LuNiAl intermetallic (No. 189) by r²SCAN => Ni–Al nearest-neighbor distance 2.49 Å, Lu–Ni nearest-neighbor distance 2.79 Å
Al2C3N6 (No. 167), temp. 600 K by r²SCAN => cutoff frequency for 50% of the phonon heat transport in 100 nm grains 131 1/cm, cutoff frequency for 90% of the phonon heat transport in 100 nm grains 365 1/cm
ordered SrAg2In1.5Ga0.5 (No. 115) by r²SCAN => Sr 4d partial density of states at the Fermi level per eV per Sr atom 0.57, Ag 4d partial density of states at the Fermi level per eV per Ag atom 0.066, In 5s partial density of states at the Fermi level per eV per In atom 0.062, In 5p partial density of states at the Fermi level per eV per In atom 0.76, Ga 4s partial density of states at the Fermi level per eV per Ga atom 0.083, Ga 4p partial density of states at the Fermi level per eV per Ga atom 0.55
C36H44 (No. 2) by r2SCAN+rVV10 => me* at 2° from [110] 1.3 m₀, me* at 2° from [1−10] 24 m₀
magnesium scandium selenide spinel by r²SCAN => theoretical band-gap energy 1.5 eV [experiment: optical gap = 2.3 eV (a weak edge, below a stronger one near 2.8 eV, at 295 K, from a Tauc plot of absorption, on a powder)]
Ta3Au (Cmmm) by HSEsol => density of states within about 0.2 eV of the Fermi energy 0.593 states/eV per atom, average vF 4.621 10⁵ m/s
Pu2HCl8 (No. 2) by r2SCAN+U => formation energy -1.9 eV/atom
yttrium iridium aluminum germanide Y2IrAl4Ge2 (No. 139) by r²SCAN => imaginary dielectric function ε2 (interband only) at 0.5 eV 20, imaginary dielectric function ε2 (interband only) at 0.75 eV 19, imaginary dielectric function ε2 (interband only) at 1 eV 22, imaginary dielectric function ε2 (interband only) at 1.25 eV 19, imaginary dielectric function ε2 (interband only) at 1.5 eV 20, imaginary dielectric function ε2 (interband only) at 2 eV 14
ordered Cs0.5Li0.5CuBr2 (No. 23), (100) facet, film 9.8 angstroms in thickness by DFT-LDA (remark: doubtful: it includes the strain energy of another functional's geometry) => surface energy 0.3 J/m2
lead(IV) oxide (No. 87) by r2SCAN shifted to the HSE06 gap => ordinary index no at 589 nm (E ⊥ c) 2.56, refractive index at 589 nm for light polarized along c 2.45 [experiment: PbO2 (rutile, P42/mnm): refractive index = 2.35 (at 589 nm, in the basal plane), refractive index = 2.25 (at 589 nm, along c)]
α-praseodymium metaborate by r²SCAN => elastic stiffness C44 95.3 GPa, elastic stiffness C55 97.5 GPa, elastic stiffness C66 56.6 GPa, elastic stiffness C15 42.9 GPa, elastic stiffness C25 32.1 GPa, elastic stiffness C35 39.2 GPa
iron cobalt arsenide FeCoAs2 (No. 11) by r²SCAN => largest local moment 1.79 μB, μ0M 0.00 T, absolute DOS spin polarization at EF 0.00 %, energy change from FM to the most stable non-FM ordering -68 meV per magnetic atom
HgZn2Se3 (Cc) by r2SCAN and r2SCAN+rVV10 => n for E ∥ (θ = 36° from z, φ = 180° from x) 2.772, refractive index for polarisation parallel to the b-axis 2.792, n for E ∥ (θ = 54° from z, φ = 0° from x) 2.815
Po3Bi2 (No. 166) by TASK => theoretical minimum direct band gap 0.297 eV
SnSO4 (P-1) by r2SCAN+rVV10 => conduction-band effective mass 0.76 m₀
ordered TaW0.5Mo0.5 (No. 216) by GGA-PBEsol => B0 256 GPa
diholmium tritelluride (No. 70) by r2SCAN+rVV10 => Ho–Te nearest-neighbor distance 3.04 Å
niobium cobalt silicide NbCoSi (No. 216) by GGA-PBEsol => B0 210 GPa
copper chromate (No. 63) by r2SCAN+U => total magnetic moment per atom 0.0 μ_B/atom
K2B12F12·2H2O (No. 14) by HSE => theoretical minimum direct energy gap 4.02 eV, theoretical Eg (with SOC) 4.00 eV
wadeite-type TiRb2Si3O9, (10-10) facet, a half layer of O termination above O, from the bulk band edges by HSE => surface IP 7.3 eV
AuCu5Ga2 (I4/mmm) by GGA-PBEsol => frequency of the lowest Γ-point optical mode (negative values denote imaginary frequencies) 61.70 1/cm, phonon-limited basal-plane resistivity at 300 K 6.386 micro-ohm cm, phonon-limited electrical resistivity ρc at 300 K 8.165 micro-ohm cm, electron-phonon coupling strength λ 0.371, electronic mean free path ℓ at 300 K 12.07 nm
UAl intermetallic (No. 51) by r²SCAN => avg. Bader vol. (U) 21.1 Å3, avg. Bader vol. (Al) 15.8 Å3
rock-salt niobium(IV) carbide (No. 225), -1.6% (110) biaxial strain by MACE-MPA-0 (machine-learned potential) => cell volume per atom 11 Å^3/atom [experiment: unstrained NbC (Fm-3m): volume = 11.16 Å³/atom (diffraction)]